orthorhombic Cs2NaYSb2 [Ibam], at 300 K
functional: r²SCAN+rVV10
phonon frequency at 50% of cumulative κ_lat (grain size 100 nm): 31 cm⁻¹
phonon frequency at 90% of cumulative κ_lat (grain size 100 nm): 114 cm⁻¹

largely disordered Lu3Pt on amorphous ZrO2 with 4.5 O/nm² between them
functional: r²SCAN
remark: a learned potential made the glass; this method failed its lab check
effective work function: 3.298 eV

tetragonal BeCdSi2P4 [I-4], Be_Si, site 2b at 0 0 0.5, in the growth that favours it most
functional: r²SCAN with HSE06 band edges
remark: further charges may be stable
formation energy (charge 0, Fermi level at VBM): 2.31 eV
formation energy (charge -1, Fermi level at VBM): 2.56 eV
formation energy (charge -2, Fermi level at VBM): 3.15 eV

YbNiC2 [Amm2]
functional: r²SCAN
average Bader volume per Yb atom: 13.7 Å³
average Bader volume per Ni atom: 12.4 Å³
average Bader volume per C atom: 10.8 Å³

Ti11Ni4Ga9 [Cmmm]
functional: r²SCAN
titanium 3d occupation number per atom: 2.9
centroid of the occupied Ti 3d PDOS (EF = 0): -1.95 eV
nickel 3d occupation number per atom: 8.8
centroid of the occupied Ni 3d PDOS (EF = 0): -2.82 eV
gallium 4s occupation number per atom: 1.1
centroid of the occupied Ga 4s PDOS (EF = 0): -7.17 eV

monoclinic Sc2Zn3In3 [Pm]
functional: r²SCAN
scandium 3d occupation number per atom: 2.2
centroid of the occupied Sc 3d PDOS (EF = 0): -1.81 eV
zinc 3d occupation number per atom: 10
centroid of the occupied Zn 3d PDOS (EF = 0): -7.65 eV
indium 5s occupation number per atom: 1.3
centroid of the occupied In 5s PDOS (EF = 0): -6.10 eV

Si2Te3 [R-3]
functional: HSE06
calculated band gap: 2.01 eV
experiment: Si2Te3 (P-31c): band gap = 2.2 eV

Pd7SnBi2As2 [I4/mmm]
functional: r²SCAN
nearest-neighbour bond length d(Pd–As): 2.43 angstrom
nearest-neighbour bond length d(Pd–Bi): 2.80 angstrom
nearest-neighbour bond length d(Pd–Sn): 2.80 angstrom

hexagonal Sc3Co2NiSn3 [P-62m]
functional: r²SCAN
net magnetic moment μ: 0.00 μB/atom

MnInGaO4 [Imma]
functional: r²SCAN+U
calculated smallest valence-to-conduction band separation at the same k-point: 0.52 eV

tetragonal AgCd2AlO4 [I-42m], V_Cd
functional: HSE06
remark: further charges may be stable
trap level Et − Ev (1-/2-): 0.84 eV
trap depth Ec − Et (1-/2-): 0.52 eV

tetragonal MnRuO4 [I41md], at 600 K
functional: r²SCAN+U
lattice contribution to the thermal conductivity along a within one grain of size 100 nm: 7.9 W m⁻¹ K⁻¹
lattice thermal conductivity along the b axis within a single 100 nm grain: 7.9 W m⁻¹ K⁻¹
lattice thermal conductivity κL of an individual 100 nm crystallite along the c axis: 11 W m⁻¹ K⁻¹

orthorhombic GdLu7O12 [I212121], at 600 K
functional: r²SCAN
lattice contribution to the thermal conductivity along a within one grain of size 100 nm: 3.8 W m⁻¹ K⁻¹
lattice thermal conductivity along the b axis within a single 100 nm grain: 3.6 W m⁻¹ K⁻¹
lattice thermal conductivity κL of an individual 100 nm crystallite along the c axis: 3.7 W m⁻¹ K⁻¹

cuprite (red copper oxide), H_i
functional: HSE06
remark: the host may rearrange around H_i(-1); shallow levels aren't counted
minimum stable charge: -1 e

cubic Si(111) with a hexagonal K3As(0001) overlayer
functional: r²SCAN+rVV10
minimum distance across the interface d_min: 2.40 angstrom

tetragonal Ni4RhPt [P4/mmm]
functional: r²SCAN
partial DOS of Ni 3d states at EF per eV and Ni atom: 1.25
partial DOS of Rh 4d states at EF per eV and Rh atom: 0.82
partial DOS of Pt 5d states at EF per eV and Pt atom: 0.74

antiperovskite La3InN
functional: PBEsol
mean atomic volume: 26.0 Å3/atom
experiment: volume = 26.96 Å³/atom (diffraction)

orthorhombic HfNb2Mn [Immm]
functional: r²SCAN
real permittivity ε′ at 633 nm: 6.2
imaginary part of the dielectric constant at a wavelength of 633 nm: 32

orthorhombic Ca4MgSi2N6 [Fddd], Li_Mg, in the growth that favours it most
functional: r²SCAN with HSE06 band edges
remark: further charges may be stable
E_form (EF at midgap): 0.17 eV

monoclinic Na2Cu4S3 [C2/m]
functional: HSE06 + SOC
intrinsic charge-carrier density (ni, 600 K): 2.2e+16 cm^-3
intrinsic charge-carrier density (ni, 900 K): 5.9e+17 cm^-3

tetragonal V5Cr3 [P4/mmm]
functional: r²SCAN + SOC
magnetic anisotropy energy density: -0.082 MJ/m³
magnetic anisotropy energy (MAE): -0.013 meV per magnetic atom
total spin magnetisation (μ₀M_spin): 0.13 T

rhombohedral InAl4As4Sb [R3m]
functional: HSE06
calculated Eg (direct): 1.307 eV

Sr2Pd5As4 [Fmmm]
functional: r²SCAN
unscreened free-electron (Drude) plasma energy: 2.76 eV
lowest unscreened intraband plasma energy over electric-field directions: 2.42 eV
position of the lowest plasmon resonance: 12.30 eV
plasmonic FOM (−Re ε/Im ε) at 633 nm: 0.04
solar absorptance of an opaque sample: 48 %
daylight transmission at 10 nm thickness: 36 %

monoclinic In2PbCl2Br2 [C2/m]
functional: SCAN+rVV10
ΔHf: -1.03 eV per atom